DFT results

At the r2SCAN meta-GGA level, Si3C (P3m1, trigonal) shows a density of states within about 0.4 eV of the Fermi level of 0.155 states/eV per atom.

At the HSE12s level, the O_{N} defect (next to 2 Hf, 1 Nb and 3 Zr) in NbZr2HfN4 (P2/m, monoclinic) (substitution level 1/16) shows a density of states within about 0.4 eV of the Fermi level of 0.293 states/eV per atom.

According to r2SCAN meta-GGA, Bi3Ni4In4Sb (P-43m, cubic) has a density of states within about 0.4 eV of the Fermi level of 0.433 states/eV per atom, a highest zone-centre vibration of the computed cell of 167.4 cm⁻¹ and an energy of mixing from InNiSb and InNiBi in the F-43m structure of 0.378 meV/atom.

At the OFR2 level, the Ga_{Pt} defect in L12 AgPt3 (x_Ga = 16.7%) shows a density of states within about 0.4 eV of the Fermi level of 0.563 states/eV per atom.

According to MS-B86bl, D019 Ti3Sn (P63/mmc) has a density of states within about 0.4 eV of the Fermi level of 1.142 states/eV per atom.

According to DFT (PBEsol), W5MoN6 (P3m1) has a density of states within about 0.4 eV of the Fermi level of 0.665 states/eV per atom, a shear modulus (Hill average) of 73.42 GPa, a Young's modulus (Hill average) of 204.3 GPa, an elastic constant C11 of 372.4 GPa, an elastic constant C12 of 237.9 GPa and an elastic constant C13 of 258.9 GPa.

At the HISS level, the Hg_{Ga} defect (5-fold site) in Al4Ga3ZnLa2 (P-4m2, tetragonal) (substitution level 1/12) shows a density of states within about 0.4 eV of the Fermi level of 0.307 states/eV per atom.

At the r2SCAN meta-GGA level, MnNbTa (Imma, orthorhombic) (AFM stacking of FM (100) layers) shows a density of states within about 0.4 eV of the Fermi level of 0.923 states/eV per atom and a largest spin moment on one atom of 1.705 μB.

At the DFT (PBEsol) level, the Ag_{Pd} defect (next to 2 In and 10 Pd) in InPd5 (R32, rhombohedral) (substitution level 1/20) (remark: doubtful) shows a density of states within about 0.4 eV of the Fermi level of 0.867 states/eV per atom.

At the rVV10 level, MnIr (P4/mmm, tetragonal) ([110]–[001] shear strain: +2.4%) shows a density of states within about 0.4 eV of the Fermi level of 1.045 states/eV per atom, an energy relative to the unstrained cell of 4.873 meV/atom and a shear stress of 4.817 GPa.

At the DFT-LDA level, Al6Ir2CoNb2Ti (Cmmm, orthorhombic) shows a density of states within about 0.4 eV of the Fermi level of 0.409 states/eV per atom.

At the DFT (PBEsol) level, CuGeSiP3 (Cm, monoclinic) (under biaxial strain of -2.25% in the (100) plane, other dimensions fixed) shows a density of states within about 0.4 eV of the Fermi level of 0.192 states/eV per atom, an energy relative to the unstrained cell of 13.62 meV/atom and a mean in-plane stress, positive in tension of -5.437 GPa.

According to DFT (PBEsol), Pd6NbTa (P21/m, monoclinic) (superlattice period 2 + 2) has a density of states within about 0.4 eV of the Fermi level of 0.554 states/eV per atom.

At the vdW-DF2 level, Tl4O4ClFI2 (Fmm2) shows a density of states within about 0.4 eV of the Fermi level of 0.252 states/eV per atom and an energy of mixing from Tl2O2ClI and Tl2O2FI in the Pmm2 structure of 6.376 meV/atom.

According to DFT (PBEsol), Ga4Ag2PdBa (R-3m, rhombohedral) has a density of states within about 0.4 eV of the Fermi level of 0.409 states/eV per atom.

According to rVV10, Ti2SnZrTe8 (C2/m, monoclinic) has a density of states within about 0.4 eV of the Fermi level of 0.547 states/eV per atom, a shear modulus (Hill average) of 13.49 GPa, a Young's modulus (Hill average) of 35.48 GPa, a highest zone-centre vibration of the computed cell of 218.3 cm⁻¹ and a Poisson's ratio (Hill average) of 0.315.

At the DFT (PBEsol) level, HfRh2P2 (P-3m1) shows a density of states within about 0.4 eV of the Fermi level of 0.496 states/eV per atom.

At the DFT (PBEsol) level, Cr2TaZrO8 (Cmmm, orthorhombic) shows a density of states within about 0.4 eV of the Fermi level of 0.275 states/eV per atom, a spin polarisation near the Fermi level of 100 % and a largest spin moment on one atom of 2.165 μB.

At the HSE06 hybrid DFT level, the Pd_{Ni} defect in Ni2SrGe (P63/mmc, hexagonal) (substitution level 1/16) shows a density of states within about 0.4 eV of the Fermi level of 0.424 states/eV per atom.

At the r2SCAN+SOC level, Ti2HfNb2C5 (R3m) shows a density of states within about 0.4 eV of the Fermi level of 0.255 states/eV per atom.

According to DFT (PBEsol), Sc3CoPd2 (P4/mmm) has a density of states within about 0.4 eV of the Fermi level of 0.647 states/eV per atom, a spin polarisation near the Fermi level of 1.99 % and a largest spin moment on one atom of 0.617 μB.

At the LDA (VWN) level, SnZnCu2S4 (Ama2, orthorhombic) (+2.4% [100] uniaxial strain) shows a density of states within about 0.4 eV of the Fermi level of 0.303 states/eV per atom.

According to DFT-LDA, YCaSe2 (P4/mmm, tetragonal) has a density of states within about 0.4 eV of the Fermi level of 0.311 states/eV per atom.

According to BEEF-vdW, Mo substituting for Zr in Sc3ZrSn2N2 (P3m1) (1 in 4) has a density of states within about 0.4 eV of the Fermi level of 0.413 states/eV per atom.

At the DFT (PBEsol) level, Y substituting for Eu in EuMg2Sb2 (P-3m1) (1 in 6) (remark: doubtful) shows a density of states within about 0.4 eV of the Fermi level of 1.015 states/eV per atom.

At the r2SCAN meta-GGA level, Ta6V2CrCo3 (Immm) (remark: doubtful) shows a density of states within about 0.4 eV of the Fermi level of 0.692 states/eV per atom, a spin polarisation near the Fermi level of 51.59 %, a highest zone-centre vibration of the computed cell of 279.8 cm⁻¹, a largest spin moment on one atom of 1.350 μB and an energy of mixing from Ta2CrCo and Ta2VCo in the Fm-3m structure of 4.745 meV/atom.

According to HSE06 hybrid DFT, η-Mn3N2 (-2.4% [001] uniaxial strain) has a density of states within about 0.4 eV of the Fermi level of 0.151 states/eV per atom, a largest spin moment on one atom of 3.880 μB, an energy relative to the unstrained cell of 7.333 meV/atom and a uniaxial stress, positive in tension of -8.744 GPa. As measured, unstrained Mn3N2 (I4/mmm) has an ordered moment of 3.4 μB (for Mn, 11 K, neutron powder diffraction).

According to r2SCAN meta-GGA, ZnCuSrAs2 (F222, orthorhombic) (F222 ordered phase) has a density of states within about 0.4 eV of the Fermi level of 0.357 states/eV per atom and an energy relative to the I-4m2 order of 0.496 meV/atom.

At the r2SCAN meta-GGA level, CuCo3Zr8 (C222, orthorhombic) (biaxially strained by +1% in the (010) plane) shows a density of states within about 0.4 eV of the Fermi level of 1.135 states/eV per atom, an energy relative to the unstrained cell of 0.981 meV/atom and a mean in-plane stress, positive in tension of 0.950 GPa.

At the EV93 level, Fe2Si (P-3m1, trigonal) shows a density of states within about 0.4 eV of the Fermi level of 0.579 states/eV per atom, a spin polarisation near the Fermi level of 35.43 % and a largest spin moment on one atom of 2.614 μB.

At the DFT (PBEsol) level, In4Hf3 (P4/mbm, tetragonal) shows a density of states within about 0.4 eV of the Fermi level of 0.680 states/eV per atom.

According to r2SCAN meta-GGA, a neutral In vacancy in Sc6ZnIn (P4/mmm) (32-atom cell) has a density of states within about 0.4 eV of the Fermi level of 1.405 states/eV per atom.